DFT results

| Compound | Space group | Case | lab value | Functional | net magnetization [μB per atom] |
|---|---|---|---|---|---|
| BaSn₂ | P3̄m1 | - | - | HSE06+D3 | 0.00 |
| zinc aluminum selenide (ZnAl₂Se₄) | I4̄ | - | - | r2SCAN+rVV10 | 0.00 |
| Fe₅Ge₃ | C2/c | - | Fe5Ge3 (B8_2, P63/mmc): saturation moment per atom 1 μB (0 K) | r²SCAN | 1.53 |
| W₂Mn₄Al₃C₃ | C2/c | - | - | r²SCAN | 0.00 |
| U2NiZnSn2 | P-6m2 | +2% biaxial strain in the (0001) plane | - | vdW-DF-cx | 0.86 |
| V12Pt3As | Pmmm | - | - | r²SCAN | 0.00 |
| MgBeS2 | Pna21 | - | - | HSE | 0.00 |
| CeV₂O₆(IO₃) | Pbcm | - | - | r²SCAN | 0.00 |
| Na₃CaEu₂BiSb₂ | Amm2 | - | - | r2SCAN+rVV10 | 0.00 |
| Rb₃NiO₂ | P4₁2₁2 | - | - | r²SCAN | 0.17 |
| trigonal Mn₃B₇O₁₃F boracite | - | - | - | r2SCAN+U | 0.00 |
| Y3MgSn2 | Pmn21 | - | - | r²SCAN | 0.35 |
| MnNi₆Al | P4/mmm | lattice parameters set to MnNi₆In values | unstrained Mn0.5Al0.5Ni3 (alloy, Pm-3m): saturation moment per atom 0.465 μB (Spontaneous magnetisation extrapolated to 0 K) | MS1 | 0.86 |
| Zr₂Co | C2/m | - | - | r²SCAN | 0.00 |
| tetragonal triuranium silicide | - | - | - | BEEF-vdW | 0.00 |
| Hf₂Te₅ | P3̄m1 | - | - | r2SCAN+rVV10 | 0.00 |
| CsCu5S3 | Pmma | - | - | r²SCAN | 0.00 |
| Ca2MgRuO6 | P21/c | - | - | r²SCAN | 0.20 |
| Pb₂PaVO₆ | P2₁/c | - | - | r²SCAN | 0.00 |
| C₂₈H₂₂Cl₂CuN₆O₂S₂ | P1̄ | - | - | r2SCAN+rVV10 | 0.02 |
| χ-WCo₃ | - | under biaxial strain of -3% in the (101̄0) plane | - | r2SCAN+rVV10 | 0.32 |
| U₆O₁₁ | Cm | - | - | r2SCAN+U | 0.82 |
| Sr2EuMoO6 | P21/c | - | - | r²SCAN | 0.70 |
| Zn2PH2F3 | Pmmn | - | - | HSE | 0.00 |